DFT results

1. Y2FeCu (Amm2): r2SCAN shear modulus 28.9 GPa, Young's modulus 75.6 GPa, Poisson ratio 0.31, density 5.65 g/cm³, hydrostatic bulk modulus 66.0 GPa, universal anisotropy index 0.26
2. LaRh4In (F-43m): r2SCAN nearest neighbours (Rh–Rh) 2.64 Å, nearest neighbours (Rh–In) 3.12 Å, nearest neighbours (La–Rh) 3.13 Å
3. Pb4(BO3)2(SO4) (P21/c), structure from r2SCAN relaxation: G0W0@PBE theoretical least direct gap 4.90 eV; vs expt.: band gap 4.03 eV (monoclinic)
4. RbSrHgBi (F-43m): r2SCAN+rVV10 mean electron mass 0.20 m_e
5. Sr2Mg2Au (C2/c): r2SCAN interband ε2 (0.5 eV) 83, interband ε2 (0.75 eV) 49, interband ε2 (1 eV) 33, interband ε2 (1.25 eV) 24, interband ε2 (1.5 eV) 16, interband ε2 (2 eV) 10
6. Na3BiCd2O6 (C2/m): HSE06 theoretical least direct gap 2.46 eV, theoretical band gap with spin-orbit coupling 2.38 eV, theoretical least direct gap with spin-orbit coupling 2.47 eV
7. Hf8Zn2C3N3 (P-3m1): r2SCAN colour CIELAB (L*) 76, colour CIELAB (a*) 3, colour CIELAB (b*) 7, colour CIELAB (C*) 7
8. Bi2Mg4O9 (P-3c1), neutral vacant Mg site (Va_Mg), Wyckoff position 4d (1/3, 2/3, 0.31), Mg-rich conditions: r2SCAN change of net moment 0.0 μB
9. Ba2SrB18 (P4/mmm), (001) surface plane, B-terminated, with 4 B, B, Ba, B, 4 B, B and Sr beneath: r2SCAN work function 4.20 eV
10. MgTa2O6 (P42/mnm): HSE06 electronic permittivity 4.37, refractive index 2.09, birefringence 0.091, reflectance below the gap 0.125, electronic polarisability 13.0 Å³ per formula unit; vs expt.: refractive index 2.18 (along c, direct focusing in a polarizing microscope)
11. MgZnSe2 (P-4m2), Zn vacancy, in the growth that favours it most: r2SCAN+rVV10 with HSE06 band edges formation energy with Fermi level at valence band top (charge +2) 1.47 eV, formation energy with Fermi level at valence band top (charge -1) 3.09 eV, formation energy with Fermi level at valence band top (charge -2) 4.57 eV
12. GdPdIn2 (Cmcm): r2SCAN resistivity times mean free path along worst axis 22.6 ×10⁻¹⁶ Ω m², spin polarisation of current -22 %